AuGaNi2 in P4/mmm, tetragonal by PBEsol+DMFT => coefficient of the T-linear term in the electronic heat capacity 3.732 mJ/(mol K²)
Hf2RhZn in Fm-3m by PBEsol+DMFT => coefficient of the T-linear term in the electronic heat capacity 10.124 mJ/(mol K²)
β-manganese monoboride (MnB), (010) biaxial strain, ε = -0.75% by PBEsol+DMFT => coefficient of the T-linear term in the electronic heat capacity 20.04 mJ/(mol K²) [experiment: unstrained MnB (Pnma): Sommerfeld coefficient = 5.48 mJ/(mol K²)]
Ru2CoPt4Al in P4/mmm by PBEsol+DMFT (remark: not the ground state) => coefficient of the T-linear term in the electronic heat capacity 49.000 mJ/(mol K²)
AlCr4Mn in F-43m, cubic, using the WCr4Al cell parameters by PBEsol+DMFT => coefficient of the T-linear term in the electronic heat capacity 59.238 mJ/(mol K²)
Hf2N4VZr in P3m1, trigonal by PBEsol+DMFT => coefficient of the T-linear term in the electronic heat capacity 15.104 mJ/(mol K²)
NbAs (niobium arsenide) in I4_1md, tetragonal by PBEsol+DMFT => coefficient of the T-linear term in the electronic heat capacity 0.298 mJ/(mol K²) [experiment: Sommerfeld coefficient = 0.09 mJ/(mol K²) (below 7 K, by thermal relaxation calorimetry, on three single crystals together)]
AgCuF8Ti in P3m1, trigonal, 8 GPa by PBEsol+DMFT => coefficient of the T-linear term in the electronic heat capacity 34.00 mJ/(mol K²)
B20 chromium monogermanide (CrGe) in P2_13, cubic, +1.5% uniaxial strain parallel to [111] by PBEsol+DMFT => coefficient of the T-linear term in the electronic heat capacity 13.538 mJ/(mol K²)
Fe2Ni in Immm, orthorhombic by PBEsol+DMFT => coefficient of the T-linear term in the electronic heat capacity 37.56 mJ/(mol K²)
AgAlCu5Rh in Pmm2, orthorhombic, sheared by +1.12% between the [010] and [001] axes by PBEsol+DMFT => coefficient of the T-linear term in the electronic heat capacity 7.888 mJ/(mol K²)
NiNb in P21/m, on the lattice of NiHf by PBEsol+DMFT => coefficient of the T-linear term in the electronic heat capacity 6.326 mJ/(mol K²)
AuCo3Sn2 in P-3m1, trigonal, (10-10) facet, slab thickness = 7.5 Å by PBEsol+DMFT => coefficient of the T-linear term in the electronic heat capacity 114.96 mJ/(mol K²)
Pt7Ni in Fm-3m, +2% biaxial strain in the (001) plane, other dimensions held by PBEsol+DMFT => coefficient of the T-linear term in the electronic heat capacity 32.096 mJ/(mol K²)
AlPd2Pt2 in I4/mmm, tetragonal by PBEsol+DMFT => coefficient of the T-linear term in the electronic heat capacity 11.825 mJ/(mol K²)
RuNiCo4 in C2/m by PBEsol+DMFT => coefficient of the T-linear term in the electronic heat capacity 116.34 mJ/(mol K²)
Co2HfSc in P4/mmm, tetragonal, (110) facet, slab thickness = 6.6 Å by PBEsol+DMFT => coefficient of the T-linear term in the electronic heat capacity 9.580 mJ/(mol K²)
Bi3Hf4Ni4Sb in Fmm2, orthorhombic by PBEsol+DMFT => coefficient of the T-linear term in the electronic heat capacity 16.16 mJ/(mol K²)
Ga2Ti2Y in I4/mmm, tetragonal, (100) facet, slab thickness = 8.0 Å by PBEsol+DMFT => coefficient of the T-linear term in the electronic heat capacity 36.500 mJ/(mol K²)
CrNb8 in I4/mmm, tetragonal by PBEsol+DMFT => coefficient of the T-linear term in the electronic heat capacity 34.119 mJ/(mol K²)
CoGa2Hf in Cmcm, orthorhombic by PBEsol+DMFT => coefficient of the T-linear term in the electronic heat capacity 4.592 mJ/(mol K²)
CoPdSb2 in P-3m1, trigonal by PBEsol+DMFT => coefficient of the T-linear term in the electronic heat capacity 7.556 mJ/(mol K²)
MoTa7 in I4/mmm, tetragonal by PBEsol+DMFT => coefficient of the T-linear term in the electronic heat capacity 21.896 mJ/(mol K²)
Ag3Rh5 in Pmm2, orthorhombic by PBEsol+DMFT => coefficient of the T-linear term in the electronic heat capacity 36.776 mJ/(mol K²)
Ni8Ga2Sb, (001) film, about 11 Å thick (on the ordered crystal's own axes), with Pt for the outermost Ni by PBEsol+DMFT => coefficient of the T-linear term in the electronic heat capacity 30.99 mJ/(mol K²)
CaMnP2Rh in I-4m2, tetragonal, +0.5% uniaxial strain parallel to [100] by PBEsol+DMFT => coefficient of the T-linear term in the electronic heat capacity 6.265 mJ/(mol K²)
Fe3GaN in Cmcm, orthorhombic, (001) biaxial strain, ε = +1% by PBEsol+DMFT => coefficient of the T-linear term in the electronic heat capacity 104.70 mJ/(mol K²)
Au2Cr3V3 in R32, rhombohedral, 1/1 SL by PBEsol+DMFT => coefficient of the T-linear term in the electronic heat capacity 48.216 mJ/(mol K²)
Fe3V in Pm-3m, cubic, ε = +1% along [111], all other strain components zero by PBEsol+DMFT => coefficient of the T-linear term in the electronic heat capacity 51.08 mJ/(mol K²)
ordered ZrTa0.5Nb0.5Ge in Immm, orthorhombic by PBEsol+DMFT => coefficient of the T-linear term in the electronic heat capacity 3.438 mJ/(mol K²)
B2Co3Sm in P6/mmm, hexagonal by PBEsol+DMFT => coefficient of the T-linear term in the electronic heat capacity 9.834 mJ/(mol K²)
CGaHfTi in P-3m1, trigonal by PBEsol+DMFT => coefficient of the T-linear term in the electronic heat capacity 3.168 mJ/(mol K²)